GGA-PBEsol gives WMn2In (space group P4/mmm, No. 123) a V/N of 14.0 Å3/atom.
DFT-LDA gives Sc4Ga5Si3 (space group Cm, No. 8) a V/N of 16.7 Å3/atom.
rVV10 gives BaSbS2F (space group P2_1/c, No. 14) a V/N of 25.8 Å3/atom.
GGA-PBEsol predicts that ZrTe (space group P-6m2) (+2.4% uniaxial strain along [11-20]) has a V/N of 23.6 Å3/atom. In the lab, unstrained ZrTe (P-6m2) shows a volume of 23.63 Å³/atom (diffraction).
r²SCAN predicts that Ag2UO2(SeO3)2 (space group P2_1/c, No. 14) has a V/N of 15.7 Å3/atom.
HISS gives CaPd2GeSi (space group P4/nmm, No. 129) a V/N of 18.0 Å3/atom.
r²SCAN gives Cu2HgTiS4 (space group I-42m, No. 121) (+1.5% uniaxial strain along [100]) a V/N of 20.2 Å3/atom.
PET-OMAD-S (machine-learned potential) gives TiTaNb2 (space group Fm-3m, No. 225) a V/N of 17.2 Å3/atom.
r²SCAN gives TaP (space group I41md) (-0.8% uniaxial strain along [110]) a V/N of 15.7 Å3/atom.
HSE gives Ca3Ga2Sn2GeO12 (space group I41/acd) a V/N of 12.4 Å3/atom.
CHGNet 0.3.0 (machine-learned potential) gives full-Heusler MnFe2Si (+2% biaxial strain in the (001) plane) a V/N of 10.9 Å3/atom. As measured, unstrained MnFe2Si (Fm-3m) has a volume of 10.92 Å³/atom (diffraction).
r²SCAN gives CaZnGe (space group P6_3/mmc, No. 194) a V/N of 21.6 Å3/atom.
PET-MAD-S 1.6 (machine-learned potential) gives Hf4Nb3C7 (space group C2/m) a V/N of 11.8 Å3/atom.
r²SCAN predicts that BaAuIn2Sn (space group I4mm, No. 107) has a V/N of 28.1 Å3/atom.
BEEF-vdW predicts that TaCu2 (space group I4/mmm, No. 139) has a V/N of 14.3 Å3/atom.
r²SCAN predicts that GaAl2As3 (space group P3m1) (+1.2% biaxial strain in the (0001) plane) has a V/N of 23.3 Å3/atom.
r²SCAN predicts that TiRh2Zn (space group Fm-3m) has a V/N of 13.8 Å3/atom.
r²SCAN predicts that C14 Laves phase ScTc2 (space group P63/mmc) has a V/N of 16.8 Å3/atom.
r²SCAN gives Ti3Rh4Au (space group R-3m, No. 166) a V/N of 14.8 Å3/atom.
HSE gives LaAgMgGa4 (space group P4/mmm, No. 123) a V/N of 21.4 Å3/atom.
AM05 gives Ti3Si (space group Pmmn, No. 59) a V/N of 15.1 Å3/atom.
r2SCAN+rVV10 predicts that V3Se4 (space group C2/m, No. 12) has a V/N of 19.1 Å3/atom. In experiments on V3Se4 (C2/m), the volume is 18.24 Å³/atom (diffraction).
PET-MAD-S 1.6 (machine-learned potential) gives Ga6P3As2Sb (space group P-4m2, No. 115) a V/N of 22.4 Å3/atom.
HSE06+D3 predicts that CdZnTeSe (space group R3m, No. 160) has a V/N of 27.6 Å3/atom.
PET-OMAD-S (machine-learned potential) predicts that In4N2AsSb (space group Pmm2) has a V/N of 22.4 Å3/atom.
r²SCAN predicts that TiSn3Sb5 (space group Pmmm) has a V/N of 27.6 Å3/atom.
r2SCAN+rVV10 predicts that Sr5RhCl5 (space group C2/m, No. 12) has a V/N of 32.0 Å3/atom.
r2SCAN+U predicts that Mg2HgNi3O6 (space group R-3m, No. 166) has a V/N of 10.3 Å3/atom.
r²SCAN gives Ti6MnGe (space group P2_1/m, No. 11) a V/N of 16.3 Å3/atom.
GGA-PBEsol predicts that Ca3Al3Sn2NbO14 (space group P321, No. 150) has a V/N of 12.6 Å3/atom.
r²SCAN predicts that CuZrF6 (space group C2/m, No. 12) has a V/N of 15.8 Å3/atom.
r²SCAN predicts that K3TlLa2O6 (space group C2/m, No. 12) has a V/N of 17.7 Å3/atom.